Simulation summary

Calculations on Ba2PtZn3 in Fmmm, orthorhombic with r2SCAN yield a mean Bader charge (Ba) of 1.21 e, a mean Bader charge (Pt) of -1.38 e and a mean Bader charge (Zn) of -0.34 e.
Calculations on Li at the Mg position (Li_{Mg}) in ilmenite-type magnesium metagermanate in R-3, rhombohedral with r2SCAN with HSE06 band edges (remark: further charges may be stable) yield a zero phonon line (electron capture at charge 0) of 4.43 eV, a relaxation energy (electron capture at charge 0) of 1.26 eV, a mean phonon energy (electron capture at charge 0) of 64 meV, a lower bound on the Huang Rhys factor (electron capture at charge 0) of 19.8, a classical barrier to nonradiative capture (electron capture at charge 0) of 1.98 eV and an emission peak if radiative (electron capture at charge 0) of 3.17 eV.
With r2SCAN+D3(BJ)+SOC, we obtain for BaZnTe2O7 in Ama2, orthorhombic (biaxially strained by -1% in the (001) plane) an energy relative to the unstrained cell of 1.868 meV/atom and a mean in-plane stress, positive in tension of -2.155 GPa.
Calculations on p-type carriers in C20H26O16Zn2 in P-1, triclinic with HSE06 with spin–orbit coupling (remark: The holes are so heavy that they may hop rather than move in bands, which the calculation assumes) yield a Seebeck coefficient at 600 K (doping 1e+18 per cm³) of 717 μV/K, a Seebeck coefficient at 600 K (doping 1e+19 per cm³) of 518 μV/K, a Seebeck coefficient at 600 K (doping 1e+20 per cm³) of 318 μV/K and a Seebeck coefficient at 600 K (doping 1e+21 per cm³) of 102 μV/K.
Calculations on dry ice (carbon dioxide) (pressurized to 2 GPa) with HSE06+D3 yield a volume of 13.0 Å³ per atom. When CO2 (Pa-3) at ambient pressure is measured, the volume is 14.82 Å³/atom (150 K, diffraction).
With r2SCAN, we obtain for Mg3ZrCu4 in R-3m a colour CIELAB (L*) of 82, a colour CIELAB (a*) of 0.00, a colour CIELAB (b*) of 1 and a colour CIELAB (C*) of 1.
With r2SCAN, we obtain for NbO2 (niobium(IV) oxide) in P2_1/c, monoclinic (remark: without LO-TO splitting) a highest zone-center phonon frequency of 742 cm⁻¹.
With r2SCAN, we obtain for the (031) surface of Cr8P5 in Amm2 (ending in P over Cr and, on the other side, ending in Cr over Cr and P) a mean surface energy of 1.49 J/m² and a mean tensile surface stress averaged over directions of 0.0 N/m.
With r2SCAN, we obtain for Nb7Fe3B8 in P6/mmm, hexagonal a nearest neighbours (B–B) of 1.82 Å, a nearest neighbours (Fe–B) of 2.36 Å and a nearest neighbours (Nb–B) of 2.40 Å.
With r2SCAN, we obtain for Cr5Se6S2 in P-3m1, trigonal an elastic constant (C11) of 120 GPa, an elastic constant (C12) of 39.1 GPa, an elastic constant (C13) of 34.4 GPa, an elastic constant (C33) of 70.7 GPa, an elastic constant (C44) of 40.4 GPa and an elastic constant (C14) of -2.2 GPa.
With HSE06, we obtain for CuTe2Se2 in C2/c, monoclinic a calculated band gap of 0.00 eV.
Calculations on Ti3Se3S in P63/m with r2SCAN+rVV10 yield a volume of 20.4 Å³ per atom.
Calculations on Cu8Ag in Immm, orthorhombic with r2SCAN yield a mean Bader charge (Cu) of 0.01 e and a mean Bader charge (Ag) of -0.12 e.
With r2SCAN+rVV10, we obtain for CdCN2 in R-3m (gap: own, wavelength: 589, thickness: 500) a calculated height of the onset of absorption above the band gap of 1.26 eV, a calculated Kane energy of the transition across the least direct gap of 0.00 eV, a refractive index at 589 nm of 2.20 and a birefringence at 589 nm of 0.860.
Calculations on TiTaRh6 in P4/mmm, tetragonal with r2SCAN yield a states at Fermi level with spin-orbit coupling of 0.57 per eV per atom and a cohesive energy with spin-orbit coupling of 6.13 eV/atom.
With PET-OMat-S (machine-learned potential), we obtain for ordered Hf0.6Ti0.4O2 in R-3m, rhombohedral a volume of 10.3 Å³ per atom.
Calculations on Cu3AgO4 in P2, monoclinic with r2SCAN yield an energy relative to the Fmmm order of 28.14 meV/atom.
With r2SCAN+U, we obtain for KW6O14(PO4)2 in Pm, monoclinic a net magnetic moment of 0.00 μB per atom.
With r2SCAN, we obtain for RbBiO2 in C2/c a band gap's slope at 300 K (by vibrations at a fixed lattice) of -0.65 meV/K, a band gap's zero point shift (by vibrations at a fixed lattice) of -313 meV and a band gap's shift at 300 K (by vibrations at a fixed lattice) of -427 meV.
Calculations on IrBiAs in P2_1/c, monoclinic with r2SCAN yield an elastic constant (C44) of 73.3 GPa, an elastic constant (C55) of 70.0 GPa, an elastic constant (C66) of 92.7 GPa, an elastic constant (C15) of 10.5 GPa, an elastic constant (C25) of -20.1 GPa and an elastic constant (C35) of -17.0 GPa.
With r2SCAN+D3(BJ)-ATM, we obtain for ScVO4 (scandium orthovanadate) in P2/c, monoclinic a lowest optical phonon at the zone centre (negative if imaginary) of 81.80 cm⁻¹, a mean electronic relative permittivity of 6.044 and a long-wavelength refractive index (mean over directions) of 2.458.
With DD-RSH-CAM, we obtain for interstitial Sc in Sc2W3O12 in Pbcn a transition level above valence band (+3/+2) of 4.64 eV and a transition level below conduction band (+3/+2) of 3.62 eV.
With r2SCAN, we obtain for SrCaTi2Ge2O10 in P21 (at 300 K) a lattice thermal conductivity of 3.3 W/(m K), an isotopically pure lattice thermal conductivity of 3.3 W/(m K), a lattice thermal conductivity in 100 nm grains of 2.7 W/(m K), a lattice thermal diffusivity of 1.3 mm²/s, an isochoric heat capacity of 2.50 MJ/(m³ K) and a heat capacity weighted anharmonic linewidth percent of frequency of 2.8.
With PBEsol, we obtain for CrS (chromous sulfide) in P6_3/mmc, hexagonal (biaxially strained by +1.2% in the (0001) plane) a volume of 13.5 Å³ per atom. Measurements on unstrained CrS (P63/mmc) find a volume of 14.81 Å³/atom (diffraction).
With r2SCAN, we obtain for Rb2Rh4SiAs3 in P4mm, tetragonal a bulk modulus of 50 GPa.
Calculations on a Cu interstitial (Cu_{i}) in cristobalite-like boron orthophosphate (in the growth regime where the defect forms most readily) with r2SCAN with HSE06 band edges (remark: further charges may be stable) yield a formation energy with Fermi level at valence band top (charge +2) of -4.19 eV, a formation energy with Fermi level at valence band top (charge +1) of -2.13 eV, a formation energy with Fermi level at valence band top (charge 0) of 5.14 eV and a formation energy with Fermi level at valence band top (charge -1) of 11.88 eV.
With r2SCAN, we obtain for Ba3Au2Zn2 in Immm, orthorhombic an elastic constant (C44) of 11.0 GPa, an elastic constant (C55) of 8.9 GPa and an elastic constant (C66) of 8.2 GPa.
Calculations on a neutral Y monovacancy (V_{Y}) in yttrium gallium garnet (YGG) (Y-rich) with r2SCAN yield a unrelaxed formation energy of 16.13 eV and a change of net moment of 3 μB.
Calculations on ScHfAl6 in P4/mmm with r2SCAN yield a states at Fermi level with spin-orbit coupling of 0.28 per eV per atom and a cohesive energy with spin-orbit coupling of 4.40 eV/atom.
Calculations on holes in CaMg3Si4O12 in C2 with HSE06 with spin–orbit coupling yield a Seebeck coefficient at 300 K (doping 1e+18 per cm³) of 753 μV/K, a Seebeck coefficient at 300 K (doping 1e+19 per cm³) of 554 μV/K, a Seebeck coefficient at 300 K (doping 1e+20 per cm³) of 356 μV/K and a Seebeck coefficient at 300 K (doping 1e+21 per cm³) of 161 μV/K.
With r2SCAN with HSE06 band edges, we obtain for Ba on Rb's site in Rb4Mg3H10 in Cmce (site 8f at 0 0.04 0.36, in equilibrium with the phases into which the crystal would decompose) (remark: further charges may be stable) a formation energy with Fermi level at valence band top (charge +1) of -2.67 eV and a formation energy with Fermi level at valence band top (charge -1) of 5.81 eV.
Calculations on TiFeRu2 in Fm-3m, cubic with r2SCAN yield a shear modulus of 101 GPa and a Young's modulus of 265 GPa.